Computed values

1. Cd3Zn5S2Te6 [Cm], neutral S vacancy (next to 1 Cd and 3 Zn), 32-atom cell, from the pure elements: r2SCAN+D3(BJ) defect formation energy 3.37 eV
2. CoGa5Hf [P4/mmm, #123]: DFT-r2SCAN Co–Ga nearest-neighbor distance 2.42 Å, nearest-neighbour Ga–Ga distance 2.57 Å, Hf–Ga nearest-neighbor distance 2.85 Å
3. GaIn3Te6 [R3, #146]: r2SCAN+D3(BJ)-ATM electronic density of states near the Fermi level (within about 0.2 eV) 0.137 states/eV per atom
4. Ba2Ca2Ga3 [C2/m, #12]: DFT-r2SCAN computed band gap 0.00 eV
5. 3R β-CCuNS: DFT-r2SCAN incompressibility 53 GPa
6. Ir3Si4Sr2Zn [P-4m2, #115]: DFT-r2SCAN abs. cross section per particle volume (small sphere in water, 400–700 nm) 25 μm²/μm³, abs. cross section per particle volume (small sphere in water, 700–1350 nm) 4.5 μm²/μm³
7. spinel CdIn2O4 [Fd-3m]: DFT-r2SCAN hull distance 0.0 meV atom⁻¹, atomization energy per atom 4.16 eV per atom, ρ_calc 6.93 g/cc [experimental value: density = 6.92 g/cm³ (spinel, powder)]
8. beta-O5V2: r2SCAN+rVV10 and r2SCAN frequency of the most intense Raman mode 981 1/cm, Raman peak area percent (strongest line) 15, Raman efficiency dS/dΩ of the most intense line 1900 ×10⁻⁹ per cm per sr, total Raman scattering efficiency 12000 ×10⁻⁹ per cm per sr, directionally averaged high-frequency permittivity 6.11 [experimental value: O5V2 (Pmmn): electronic permittivity = 4]
9. AgIO6Pd [P-31c, #163]: r2SCAN + spin-orbit coupling valence-band spin splitting 0.00 meV, valence-band linear Rashba/Dresselhaus spin-splitting coefficient 0.00 eV Å, conduction-band spin splitting Δ_c 0.00 meV, conduction-band spin-splitting constant α 0.00 eV Å
10. Cr3V5 [P4/mmm, #123], -1% [110] uniaxial strain: DFT-r2SCAN R at 589 nm 57.52 %, refractive index at 589 nm 3.931, 589 nm extinction coefficient 3.563, refractive index at 193 nm 0.588, 193 nm extinction coefficient 2.419
11. AuInPd2 [P4/mmm, #123]: r2SCAN+rVV10 cell volume per atom 16.4 Å3/atom
12. O3TiZn [P-1, #2], ε_biax = +1% in the (001) plane: DFT-PBEsol (remark: without LO-TO splitting) highest-frequency Γ mode without LO–TO splitting 840 1/cm
13. CuMgPtZn [I-4m2, #119]: DFT-r2SCAN unscreened intraband plasma energy 7.33 eV, lowest bare plasma energy over all polarisations 6.68 eV, lowest volume plasmon energy E_p 9.70 eV, quasi-static Q_LSPR (−ε_1/ε_2) at 633 nm 1.5, solar energy absorption of an opaque layer 26 %, luminous transmittance T_lum for a 10 nm thin film 43 %
14. Sc4TiN5 [I4/mmm]: PBEsol with the coupling to phonons Sommerfeld coefficient 5.04 mJ/(mol K²)
15. La3N2 [R-3m, #166]: r2SCAN+rVV10 ε″ (interband, 3 eV) 7.3, ε″ (interband, 5 eV) 6.1
16. AgCl6CuOs [P-31c, #163]: DFT-r2SCAN electron occupation of the 3p subshell per chlorine atom 5.4, DOS-weighted average of E − E_VBM over occupied Cl 3p states -4.15 eV
17. Br4Cs5I [I4/mmm, #139]: r2SCAN+rVV10 enthalpy of formation -1.96 eV per atom
18. alpha-MoNa2O4: MS2 cell volume per atom 13.3 Å3/atom [experimental value: volume = 13.50 Å³/atom (298 K, diffraction)]
19. C15H16O4S [P-1]: DFT-HSE06 computed band gap 4.05 eV
20. MoTe4W [Cmm2, #35]: DFT-HSE06 computed band gap 1.37 eV
21. AgCMnY2 [P4/mmm, #123]: DFT-r2SCAN net spin moment 0.00 μB/atom
22. K2CuVSe2S2 [Fdd2], temperature: 300: Boltzmann equation in r2SCAN average phonon linewidth-to-frequency ratio at room temperature from the Boltzmann transport equation with r2SCAN 6.13 %, wave-like tunneling fraction of the lattice thermal conductivity at room temperature from the Boltzmann transport equation with r2SCAN 27.50 %
23. C3Cl2Ta2Ti2 [P-3m1, #164]: DFT (LDA) modulus of rigidity (G) 48 GPa, E-modulus 123 GPa
24. K2Se4TiU [P2/m, #10]: r2SCAN+rVV10 absolute difference between majority- and minority-spin VBM energies 1.59 eV, energy of the other spin channel's band edge above the conduction band minimum 0.48 eV
25. hP12-B2W [P63/mmc, #194]: PET-OMAD-S (machine-learned potential) G_H 205.7 GPa, polycrystalline Young's modulus (Hill) 504.8 GPa, C11 548.0 GPa, C12 148.6 GPa, C13 186.5 GPa, C33 651.7 GPa
26. Cr3Mg2S8V [R-3m, #166]: DFT-HSE06 computed smallest valence-to-conduction band separation at the same k-point 2.04 eV
27. AlCl6Lu [C2, #5]: PET-OMat-S+D3(BJ) (machine-learned potential) cell volume per atom 25.2 Å3/atom
28. Au6CaLa5 [Immm, #71]: DFT-r2SCAN Drude plasma frequency 4.05 eV, Fermi velocity v_F (rms) 4.65 ×10⁵ m/s, bulk resistivity × electron mean free path 15.0 ×10⁻¹⁶ Ω m², ħω_p,min 3.82 eV, ħω_p (max) 4.29 eV, ρ × λ (best axis) 13.4 ×10⁻¹⁶ Ω m²
29. Hf3Rh6Zn2Ga [Immm], at 10 GPa: DFT-HSE06 computed band gap 0.00 eV
30. CuFeO6Sr2 [P4/mmm, #123]: DFT-r2SCAN enthalpy of formation -1.92 eV per atom
31. Bi4Ca2Ga [I4/mmm, #139]: r2SCAN+rVV10 enthalpy of formation -0.47 eV per atom
32. Pd5Sc6Si [Cmmm, #65]: DFT-r2SCAN Sc–Pd nearest-neighbor distance 2.85 Å, Sc–Si nearest-neighbor distance 2.86 Å